According to r2SCAN meta-GGA, SrLaMgTaO6 (Pc, No. 7) (evaluated at temperature T = 600 K) has a frequency ω at which the normalized cumulative κ_L of 100 nm grains reaches 50% of 58 cm⁻¹ and a frequency ω at which the normalized cumulative κ_L of 100 nm grains reaches 90% of 345 cm⁻¹.
At the MS1 level, MoGe2 (P6_222, No. 180) shows a formation energy of -0.18 eV per atom.
According to r2SCAN+rVV10, SnC5ONH4SCl (P-1) has an average partial charge on chlorine by Bader partitioning of -0.70 e.
At the r2SCAN meta-GGA level, chalcopyrite ZnSnP2 shows a wavenumber of the lowest-lying optical phonon at the Brillouin zone centre (negative if imaginary) of 86.20 cm⁻¹, an isotropic average of the lattice thermal conductivity tensor at 300 K of 37.61 W/(m·K), a lattice thermal conductivity perpendicular to the c axis at 300 K of 36.99 W/(m·K), a lattice contribution to the c-axis thermal conductivity at 300 K of 38.84 W/(m·K) and a directionally averaged lattice thermal conductivity at 300 K without isotope scattering of 43.25 W/(m·K). As measured, it has a thermal conductivity of 4.2 W/(m K) (polycrystal, 300 K, flash thermal diffusivity).
At the r2SCAN+U shifted to the HSE06 gap level, MnVO4 (Cm, No. 8) shows a computed E_onset − E_g of 0.23 eV, a photon energy at which the direct absorption coefficient reaches 10 μm⁻¹ of 2.40 eV, an α_direct at λ = 589 nm of 0.00 per μm and an ideal solar cell efficiency for a 0.5 μm thick absorber with direct absorption only of 16.0 %.
At the r2SCAN meta-GGA level, ZrSi2 (P6222) shows a Zr 4d projected DOS at the Fermi level (states/eV per Zr atom) of 0.69 and a Si 3p projected DOS at the Fermi level (states/eV per Si atom) of 0.20.
At the r2SCAN meta-GGA level, CaTiF6 (Fm-3m, No. 225) (+2% biaxial (001) strain at constant perpendicular cell length) (remark: doubtful) shows an electron band mass of 5.51 m_e.
At the r2SCAN meta-GGA level, Mg5In6Al (Immm) shows a hyperbolic spectral bandwidth Δ(ħω) of 0.00 eV and an average interband ε₂ between 800 and 2500 nm of 44.
According to DFT (PBEsol), Cs2Sn2Te5S (P1) has a formation energy of -0.50 eV per atom.
According to r2SCAN meta-GGA, CrTi2N3 (P4/nmm, No. 129) has a bulk elastic modulus of 284 GPa.
According to DD-RSH-CAM, H_{i} in Cd3(AsO4)2 (P2_1/c, No. 14) (remark: further charges may be stable) has a trap level E_t − E_v (−/+) of 5.24 eV and a trap depth E_c − E_t (−/+) of 0.10 eV.
According to r2SCAN+U, Li3Ni4FeO8 (P-1, No. 2) has a magnetization M of 0.31 Bohr magnetons per atom.
At the PBEsol on HSE06 bands with spin–orbit coupling level, electrons as charge carriers in Zn2TeSe (P-4m2, No. 115) shows a 300 K drift mobility of 920 cm2/V·s, a weighted carrier mobility at 300 K of 48 cm2/V·s, a diffusivity at 300 K of 24 cm²/s, a carrier momentum relaxation time τ_m at T = 300 K of 79 fs, an acoustic-mode share of the electrical resistance to the nearest 5 per cent of 0.00 and a conductivity effective mass at 300 K of 0.15 m_e.
At the r2SCAN+rVV10 level, C10H10Br8N2Sn (P-1, No. 2) shows an elastic stiffness C44 of 9.9 GPa, an elastic stiffness C55 of 5.1 GPa, an elastic stiffness C66 of 6.9 GPa, an elastic stiffness C14 of -1.6 GPa, an elastic stiffness C15 of -1.2 GPa and an elastic stiffness C16 of 0.3 GPa.
At the r2SCAN meta-GGA level, RbAuH2 (I4/mcm, No. 140) shows a distance to the convex hull of 0.0 meV atom⁻¹, a cohesive energy of 2.52 eV per atom, a ρ of 6.05 g/cc and an E_form (SOC) of -0.307 eV per atom.
At the r2SCAN meta-GGA level, SrZn4 (Cmcm, No. 63) shows a bulk elastic modulus of 56 GPa.
At the r2SCAN meta-GGA level, ScIrAl (Pnma, No. 62) (remark: metallic, and in good metals electrons carry most of the heat) shows a Pugh ratio (K/G) of 3.37, a compressional wave velocity of 4.87 km/s, a S-wave velocity V_S of 2.24 km/s, a v_m of 2.53 km/s, a T_D of 292 K and a glass limit of κ_lat of 0.79 W/(m·K).
At the r2SCAN meta-GGA level, BiAlS2 (P2/c, No. 13) shows an elastic stiffness C44 of 40.5 GPa, an elastic stiffness C55 of 25.7 GPa, an elastic stiffness C66 of 6.6 GPa, an elastic stiffness C15 of 44.2 GPa, an elastic stiffness C25 of -3.4 GPa and an elastic stiffness C35 of -19.8 GPa.
According to r2SCAN+rVV10, AcPtI (P-3m1, No. 164) has an electron DOS effective mass of 1.4 m_e, a CB effective density of states at 300 K of 4.1e+19 cm^-3, an energy distance from the lowest conduction band to the next of 0.28 eV, an effective mass of a hole (m*_h) of 1.4 m_e, a m_h* (DOS) of 6.7 m_e and a N_V (300 K) of 4.4e+20 cm^-3.
At the HSE06 hybrid DFT level, PHF4 (P212121) shows a computed direct band gap of 9.81 eV.
According to r2SCAN meta-GGA, Y2Ti2O5S2 (I4/mmm, No. 139) has an averaged Y self-IFC of 171 N/m, an averaged Ti self-IFC of 348 N/m, an averaged O self-IFC of 192 N/m and an averaged S self-IFC of 126 N/m.
According to r2SCAN meta-GGA, Fe6InSb (P4/mmm, No. 123) has a computed band-gap energy of 0.00 eV.
According to r2SCAN+rVV10, cubic CdSe (110) on rhombohedral BaGeF6 (01-12) has an ideal work of separation (W_sep) of 0.31 J/m^2, a d_min (film–substrate) of 2.32 Å and an interface dipole barrier of 0.42 eV.
According to r2SCAN+rVV10, TlHgAsS3 (Cmce, No. 64) has an average partial charge on thallium by Bader partitioning of 0.63 e, an average partial charge on mercury by Bader partitioning of 0.60 e, an average partial charge on arsenic by Bader partitioning of 0.82 e and an average partial charge on sulfur by Bader partitioning of -0.68 e.
According to MACE-MPA-0 (machine-learned potential), Ni8Mg (I4/mmm, No. 139) has an arithmetic mean of the Voigt and Reuss shear moduli of 74.40 GPa, a polycrystalline Young's modulus (Hill) of 193.3 GPa, an elastic stiffness coefficient c11 of 279.7 GPa, an elastic stiffness coefficient c12 of 66.34 GPa, an elastic stiffness coefficient c13 of 130.9 GPa and an elastic stiffness coefficient c33 of 227.3 GPa.
According to r2SCAN meta-GGA, the (010) surface of Ba3In (Pnma) has a work function of 2.29 eV.
At the DFT-LDA level, V4NiPd (Cmmm, No. 65) shows a density of states within about 0.2 eV of the Fermi energy of 1.039 states/eV per atom.
At the r2SCAN meta-GGA level, Ta6Nb5Al (Immm, No. 71) shows a reflectivity for light of wavelength 450 nm of 49 %, a reflectivity for light of wavelength 550 nm of 54 %, a reflectivity for light of wavelength 633 nm of 64 % and a reflectivity for light of wavelength 650 nm of 67 %.
According to r2SCAN+rVV10, Ba3CeS7 (Imm2, No. 44) has a magnetization M of 0.00 Bohr magnetons per atom.
At the r2SCAN meta-GGA level, Rh2MnSb (I4/mmm) shows an average partial charge on rhodium by Bader partitioning of -0.63 e, an average partial charge on manganese by Bader partitioning of 0.87 e and an average partial charge on antimony by Bader partitioning of 0.39 e.
At the r2SCAN meta-GGA level, Ta6RhIr (Pm-3, No. 200) shows a N(E_F) with SOC of 0.34 per eV per atom and a spin-orbit-corrected cohesive energy E_coh of 7.56 eV per atom.
At the r2SCAN+rVV10 with HSE06 band edges level, Imm2 Cu2SnTe3(010) on P-4m2 AlInP2(001) [zincblende (100)] (remark: this method failed a lab check: a barrier's change between two metals on one substrate) shows an n-type Schottky barrier of 1.60 eV and a p-type Schottky barrier of 0.586 eV.